First-principles data

With PBEsol, we obtain for ordered Sn0.25Ge0.75Te (#47) (remark: without LO-TO splitting) a highest phonon wavenumber at q = 0 (without LO–TO splitting) of 137 cm-1.
With PBEsol, we obtain for hexagonal diamond Si (P63/mmc) (remark: without LO-TO splitting) a highest phonon wavenumber at q = 0 (without LO–TO splitting) of 503 cm-1. In the lab, Si (P63/mmc) shows a highest zone-centre phonon of 516 cm⁻¹ (4-layer polytype, powder, Raman at room temperature).
With PBEsol, we obtain for HfNb2Mo (#123) (remark: without LO-TO splitting) a highest phonon wavenumber at q = 0 (without LO–TO splitting) of 230 cm-1.
Calculations on Li2Ti3Pd2AuIn3 (#119) with HSEsol (remark: without LO-TO splitting) yield a highest phonon wavenumber at q = 0 (without LO–TO splitting) of 420 cm-1.